| Compound | Symmetry | Case | measured | Theory | Remark | Result |
|---|---|---|---|---|---|---|
| cubic Al₃Pu | - | ε_biax = +3% in the (001) plane | - | MACE-MPA-0 (machine-learned potential) | - | maximum zone-centre phonon frequency ω_max of the modelled cell 224.8 cm-1; strain energy 15.86 meV atom⁻¹; direction-averaged in-plane stress σ_ip (positive for tension) 4.066 GPa |
| Ba₃Mo₄O₁₆Sr | P1 | holes | - | r2SCAN with spin–orbit coupling | The holes are so heavy that they may hop rather than move in bands, which the calculation assumes | thermopower at 300 K for a doping level of 1e+18 cm⁻³ 745 μV/K; thermopower at 300 K for a doping level of 1e+19 cm⁻³ 546 μV/K; thermopower at 300 K for a doping level of 1e+20 cm⁻³ 349 μV/K; thermopower at 300 K for a doping level of 1e+21 cm⁻³ 160 μV/K |
| Cu₂I₄Zn | I4̄2m | ε_[100] = +2%, uniaxial | Cu2I4Zn (I-42m): band gap 3.1 eV (film, optical absorption) | r2SCAN | - | calculated bandgap 2.12 eV |
| F₈SnZn₃ | Cm | - | - | r2SCAN | elastically unstable | calculated density 4.16 g/cm3 |
| CuNi₂Pt₂ | Immm | - | - | r2SCAN | - | Ni 3d partial density of states at the Fermi level per eV per Ni atom 0.90; Pt 5d partial density of states at the Fermi level per eV per Pt atom 0.62; Cu 3d partial density of states at the Fermi level per eV per Cu atom 0.25 |
| L12 TiCo3 | Pm-3m | +1.5% biaxial strain in the (001) plane | - | PBEsol | without LO-TO splitting | highest-frequency Γ mode without LO–TO splitting 291 cm-1 |
| Co₂Fe₈Ga (102) surface | C2/m | - | - | r2SCAN | - | surface energy γ 2.39 J m-2 |
| Cu₃SbSe₄ | I4̄2m | holes | - | HSE06 with spin–orbit coupling | - | maximum S²σ/τ at 600 K for abs(S) ≥ 100 μV/K 26 ×10¹⁰ W/(m K² s) |
| RhTa₄V₃ | P4/mmm | - | - | r2SCAN | - | formation energy -0.19 eV/atom |
| La6Rh3Te | P21/m | - | - | r2SCAN | - | V_zz at the Te nucleus 5.20 ×10²¹ V/m²; asymmetry parameter of the electric field gradient at Te 0.62 |
| BaEuMgSb2 | Cmc21 | - | - | r2SCAN+rVV10 | - | net magnetic moment μ 1.40 Bohr magnetons per atom |
| F₂O₃Te₂ (001) surface | P1̄ | terminated by F over OF | - | r2SCAN+rVV10 | - | cleavage energy 37.5 meV/Å^2; isotropic part of the surface stress tensor (positive for tension) 0.0 N/m |